## palladium (Pd), -1% (001) biaxial strain
GGA-PBE results
calculated bandgap energy: 0.0 eV
experiment: unstrained Pd (Fm-3m): band gap = 0 eV (a metal, no gap)

## CrC2O4·2H2O (I222)
r²SCAN+U+rVV10 results
calculated bandgap energy: 0.6 eV

## thulium(III) telluride (Tm$_{2}$Te$_{3}$) (Fddd, #70)
HSE results
remark: 4f levels left out
calculated bandgap energy: 1.1 eV

## BWO (Bi$_{2}$WO$_{6}$) (Fmm2, #42)
HSE results
calculated bandgap energy: 3.4 eV

## ordered W$_{0.5}$Mo$_{0.5}$S$_{2}$ (Cm, #8), nanosheet, 2-layer-thick film
PBE0@PBE results
calculated bandgap energy: 2.4 eV
experiment: W0.5Mo0.5S2 (alloy, P63/mmc): optical gap = 1.87 eV (1 layer, reflectance contrast at room temperature)

## cesium iron chloride (Cs$_{2}$FeCl$_{4}$) (I4/mmm, #139)
r²SCAN+U+rVV10 results
calculated bandgap energy: 3.3 eV

## rutile germanium oxide, biaxially strained by +3% in the (001) plane, cell otherwise fixed
DFT-LDA results
calculated bandgap energy: 1.0 eV
experiment: unstrained GeO2 (rutile, P42/mnm): band gap = 4.68 eV (10 K, optical absorption)

## A-type lanthanum(III) oxide
vdW-DF-cx results
calculated bandgap energy: 3.8 eV
experiment: band gap = 5.4 eV

## lithium barium palladium germanide (LiBaPdGe) (P2$_{1}$/m, #11)
GGA-PBE results
calculated bandgap energy: 0.0 eV

## alpha-FeB$_{2}$O$_{4}$
r²SCAN+U results
calculated bandgap energy: 3.0 eV

## K-Pd-In compound K$_{2}$Pd$_{2}$In (P2$_{1}$/m, #11)
r²SCAN results
calculated bandgap energy: 0.0 eV

## rhombohedral lanthanum aluminum oxide (R$\bar{3}$c, #167)
HSE results
calculated bandgap energy: 5.5 eV
experiment: band gap = 5.6 eV (single crystal, optical measurement)

## CaC2-I (I4/mmm)
GGA-PBEsol results
calculated bandgap energy: 1.0 eV

## Al$_{3}$AsSb$_{2}$ (P3m1, #156), uniaxial [0001] strain of +3%, laterally clamped
WC results
calculated bandgap energy: 0.3 eV

## ordered Hf$_{0.25}$Ti$_{0.25}$Zr$_{0.5}$N (Pmm2, #25), periodic 2/2 multilayer
optB88-vdW results
calculated bandgap energy: 0.0 eV

## CaSb (P63/mmc)
r²SCAN results
calculated bandgap energy: 0.0 eV